DFT results

crystal; symmetry; theory; theoretical energy band gap [eV]; expt.
9R Li; R-3m; HSE06; 0.0; band gap 0 eV (a metal, no gap)
CaY2O4; Fd-3m, #227; HSE06; 5.8; -
LiFeF3; P21/m; HSE06; 3.7; -
KMoO2(AsO4); Pnma, #62; r2SCAN; 3.1; -